GW (G₀W₀@r²SCAN) gives LiZn2BO4 (I-42m) a calculated bandgap energy of 5.69 eV. MACE-MPA-0 (machine-learned potential) predicts that MgCr4O8 (F-43m) (remark: without LO-TO splitting) has a maximum zone-center phonon frequency (no LO-TO splitting) of 548 1/cm. r²SCAN+rVV10 gives InTaO3 (R-3) an average electron effective mass of 1.02 m_0. HSE06@PBE predicts that a 2D sheet of Mo2S3Se (Pmn21) (2 layers) has a calculated bandgap energy of 1.63 eV. When Mo2S3Se (alloy, P63/mmc) is measured, the optical gap is 1.79 eV (1 layer, photoluminescence).